Calculated properties

tetragonal CuAu6Zn [P4/mmm, No. 123]
functional: DFT-r2SCAN
energy above hull: 18 meV/atom
cohesive energy: 3.31 eV/atom
states at Fermi level: 0.29 per eV per atom
unenhanced Sommerfeld coefficient: 5.44 mJ/(mol K²)
density: 16.61 g/cm³
formation energy with spin-orbit coupling: -0.084 eV/atom

monoclinic Cs2CrU2S6 [C2/m, No. 12]
functional: r2SCAN+rVV10
energy above hull: 56 meV/atom
cohesive energy: 4.82 eV/atom
states at Fermi level: 0.27 per eV per atom
unenhanced Sommerfeld coefficient: 7.0 mJ/(mol K²)
density: 5.03 g/cm³

orthorhombic LaY2Fe [Pnma, No. 62]
functional: DFT-r2SCAN
energy above hull: 137 meV/atom
cohesive energy: 4.08 eV/atom
states at Fermi level: 0.97 per eV per atom
unenhanced Sommerfeld coefficient: 9.20 mJ/(mol K²)
density: 5.52 g/cm³

tetragonal ScRh2Al [P4/mmm, No. 123]
functional: DFT-r2SCAN
energy above hull: 23 meV/atom
cohesive energy: 5.76 eV/atom
states at Fermi level: 0.14 per eV per atom
unenhanced Sommerfeld coefficient: 1.36 mJ/(mol K²)
density: 7.81 g/cm³

monoclinic BiCuSnTe3 [P2_1/m, No. 11]
functional: r2SCAN+rVV10
energy above hull: 70 meV/atom
cohesive energy: 3.10 eV/atom
states at Fermi level: 0.27 per eV per atom
unenhanced Sommerfeld coefficient: 3.78 mJ/(mol K²)
density: 7.00 g/cm³
formation energy with spin-orbit coupling: -0.129 eV/atom

trigonal RaPt2O6 [P-31m, No. 162]
functional: DFT-r2SCAN
energy above hull: 18 meV/atom
cohesive energy: 4.44 eV/atom
states at Fermi level: 0.09 per eV per atom
unenhanced Sommerfeld coefficient: 1.89 mJ/(mol K²)
density: 8.28 g/cm³
formation energy with spin-orbit coupling: -1.153 eV/atom

monoclinic Ce2NdTb3N6 [C2/m, No. 12]
functional: DFT-r2SCAN
energy above hull: 10 meV/atom
states at Fermi level: 0.34 per eV per atom
unenhanced Sommerfeld coefficient: 9.6 mJ/(mol K²)
density: 8.67 g/cm³
net moment without the 4f moments of Nd and Tb: 0.00 μB per formula unit

TiTe2 [R-3m]
functional: r2SCAN+rVV10
energy above hull: 12 meV/atom
cohesive energy: 4.13 eV/atom
states at Fermi level: 0.41 per eV per atom
unenhanced Sommerfeld coefficient: 2.85 mJ/(mol K²)
density: 5.94 g/cm³
formation energy with spin-orbit coupling: -0.816 eV/atom
experiment: TiTe2 (P-3m1): cohesive energy 3.84 eV per atom (heats of formation), density 6.24 g/cm³, formation enthalpy -0.736 eV/atom

orthorhombic ZrMn6Ga6 [Imm2, No. 44]
functional: DFT-r2SCAN
energy above hull: 43 meV/atom
cohesive energy: 3.50 eV/atom
states at Fermi level: 0.40 per eV per atom
unenhanced Sommerfeld coefficient: 12.2 mJ/(mol K²)
density: 7.10 g/cm³

tetragonal Zr9Ni2P4 [P4/mbm, No. 127]
functional: DFT-r2SCAN
energy above hull: 0.0 meV/atom
cohesive energy: 6.01 eV/atom
states at Fermi level: 0.95 per eV per atom
unenhanced Sommerfeld coefficient: 33.8 mJ/(mol K²)
density: 6.59 g/cm³

hexagonal YAu4Bi [P6/mmm, No. 191]
functional: DFT-r2SCAN
energy above hull: 72 meV/atom
cohesive energy: 3.79 eV/atom
states at Fermi level: 0.39 per eV per atom
unenhanced Sommerfeld coefficient: 5.52 mJ/(mol K²)
density: 13.98 g/cm³
formation energy with spin-orbit coupling: -0.428 eV/atom

rhombohedral RhPt2Cu [R-3m, No. 166]
functional: DFT-r2SCAN
energy above hull: 48 meV/atom
cohesive energy: 5.25 eV/atom
states at Fermi level: 1.09 per eV per atom
unenhanced Sommerfeld coefficient: 10.24 mJ/(mol K²)
density: 16.39 g/cm³
formation energy with spin-orbit coupling: -0.071 eV/atom

tetragonal Hf2Co6B [P4/mmm, No. 123]
functional: DFT-r2SCAN
energy above hull: 117 meV/atom
cohesive energy: 5.48 eV/atom
states at Fermi level: 0.33 per eV per atom
unenhanced Sommerfeld coefficient: 7.02 mJ/(mol K²)
density: 11.29 g/cm³
formation energy with spin-orbit coupling: -0.237 eV/atom

Ba2Pt5Au5 [Pmmm]
functional: DFT-r2SCAN
energy above hull: 0.0 meV/atom
cohesive energy: 4.70 eV/atom
states at Fermi level: 0.42 per eV per atom
unenhanced Sommerfeld coefficient: 11.8 mJ/(mol K²)
density: 15 g/cm³
formation energy with spin-orbit coupling: -0.547 eV/atom

Pd8Ge2Sb [C2/m]
functional: DFT-r2SCAN
energy above hull: 13 meV/atom
cohesive energy: 4.37 eV/atom
states at Fermi level: 0.40 per eV per atom
unenhanced Sommerfeld coefficient: 10.3 mJ/(mol K²)
density: 10.73 g/cm³
formation energy with spin-orbit coupling: -0.442 eV/atom

tetragonal CaAu2Sn2 [P4/nmm, No. 129]
functional: DFT-r2SCAN
energy above hull: 38 meV/atom
cohesive energy: 3.59 eV/atom
states at Fermi level: 0.33 per eV per atom
unenhanced Sommerfeld coefficient: 3.85 mJ/(mol K²)
density: 9.20 g/cm³
formation energy with spin-orbit coupling: -0.507 eV/atom

tetragonal CaPd4Pt2 [I4/mmm, No. 139]
functional: DFT-r2SCAN
energy above hull: 55 meV/atom
cohesive energy: 4.66 eV/atom
states at Fermi level: 0.96 per eV per atom
unenhanced Sommerfeld coefficient: 15.89 mJ/(mol K²)
density: 12 g/cm³
formation energy with spin-orbit coupling: -0.394 eV/atom

orthorhombic Y2CoB10 [Pbam, No. 55]
functional: DFT-r2SCAN
energy above hull: 0.0 meV/atom
cohesive energy: 6.33 eV/atom
states at Fermi level: 0.18 per eV per atom
unenhanced Sommerfeld coefficient: 5.6 mJ/(mol K²)
density: 4.53 g/cm³

La2Ru4IrB4 [Fmmm]
functional: DFT-r2SCAN
energy above hull: 17 meV/atom
cohesive energy: 6.49 eV/atom
states at Fermi level: 0.59 per eV per atom
unenhanced Sommerfeld coefficient: 15.2 mJ/(mol K²)
density: 9.64 g/cm³
formation energy with spin-orbit coupling: -0.583 eV/atom

orthorhombic MgCoIr [Imma, No. 74]
functional: DFT-r2SCAN
energy above hull: 78 meV/atom
cohesive energy: 4.71 eV/atom
states at Fermi level: 0.48 per eV per atom
unenhanced Sommerfeld coefficient: 3.42 mJ/(mol K²)
density: 10.29 g/cm³
formation energy with spin-orbit coupling: -0.193 eV/atom

orthorhombic La6YMg2 [Fmmm, No. 69]
functional: DFT-r2SCAN
energy above hull: 59 meV/atom
cohesive energy: 3.47 eV/atom
states at Fermi level: 1.26 per eV per atom
unenhanced Sommerfeld coefficient: 26.82 mJ/(mol K²)
density: 5.14 g/cm³

YFe3 [P63/mmc]
functional: DFT-r2SCAN
energy above hull: 28 meV/atom
cohesive energy: 4.52 eV/atom
states at Fermi level: 0.53 per eV per atom
unenhanced Sommerfeld coefficient: 4.96 mJ/(mol K²)
density: 6.74 g/cm³

tetragonal Ba2GaAl4Si3 [P-4m2, No. 115]
functional: DFT-r2SCAN
energy above hull: 90 meV/atom
cohesive energy: 3.83 eV/atom
states at Fermi level: 0.32 per eV per atom
unenhanced Sommerfeld coefficient: 7.6 mJ/(mol K²)
density: 4.02 g/cm³

orthorhombic Mg2Cu2Zn [Immm, No. 71]
functional: DFT-r2SCAN
energy above hull: 65 meV/atom
cohesive energy: 2.64 eV/atom
states at Fermi level: 0.34 per eV per atom
unenhanced Sommerfeld coefficient: 4.05 mJ/(mol K²)
density: 5.04 g/cm³

orthorhombic Sc2RuIrGa4 [Amm2, No. 38]
functional: DFT-r2SCAN
energy above hull: 75 meV/atom
cohesive energy: 4.78 eV/atom
states at Fermi level: 0.60 per eV per atom
unenhanced Sommerfeld coefficient: 11.44 mJ/(mol K²)
density: 8.26 g/cm³
formation energy with spin-orbit coupling: -0.670 eV/atom

monoclinic BaZn2F7 [P2_1/c, No. 14]
functional: DFT-r2SCAN
energy above hull: 0.0 meV/atom
cohesive energy: 3.96 eV/atom
states at Fermi level: 0.43 per eV per atom
unenhanced Sommerfeld coefficient: 10.2 mJ/(mol K²)
density: 5.07 g/cm³

rhombohedral Sc2NS [R-3m, No. 166]
functional: DFT-r2SCAN
energy above hull: 44 meV/atom
cohesive energy: 6.06 eV/atom
states at Fermi level: 0.36 per eV per atom
unenhanced Sommerfeld coefficient: 3.40 mJ/(mol K²)
density: 3.94 g/cm³

monoclinic NiRh6Cu [C2/m, No. 12]
functional: DFT-r2SCAN
energy above hull: 24 meV/atom
cohesive energy: 5.13 eV/atom
states at Fermi level: 0.96 per eV per atom
unenhanced Sommerfeld coefficient: 18.08 mJ/(mol K²)
density: 11.67 g/cm³

tetragonal SrPt2Ge2 [P4/nmm, No. 129]
functional: DFT-r2SCAN
energy above hull: 9 meV/atom
cohesive energy: 5.03 eV/atom
states at Fermi level: 0.42 per eV per atom
unenhanced Sommerfeld coefficient: 4.90 mJ/(mol K²)
density: 10.51 g/cm³
formation energy with spin-orbit coupling: -0.827 eV/atom

Ti2Co [I4/mmm]
functional: DFT-r2SCAN
energy above hull: 14 meV/atom
cohesive energy: 4.96 eV/atom
states at Fermi level: 0.77 per eV per atom
unenhanced Sommerfeld coefficient: 5.43 mJ/(mol K²)
density: 5.93 g/cm³
experiment: Ti2Co (Fd-3m): Sommerfeld coefficient 5.85 mJ/(mol K²) (by heat capacity, on a single crystal)

Pd2Ge [I4/mmm]
functional: DFT-r2SCAN
energy above hull: 79 meV/atom
cohesive energy: 4.47 eV/atom
states at Fermi level: 0.29 per eV per atom
unenhanced Sommerfeld coefficient: 2.04 mJ/(mol K²)
density: 9.61 g/cm³
experiment: Pd2Ge (Fe2P type, P-62m): density 10.69 g/cm³ (X-ray density)

monoclinic Mn9Co4Ga11 [Cm, No. 8]
functional: DFT-r2SCAN
energy above hull: 98 meV/atom
cohesive energy: 3.44 eV/atom
states at Fermi level: 0.49 per eV per atom
unenhanced Sommerfeld coefficient: 27.6 mJ/(mol K²)
density: 7.50 g/cm³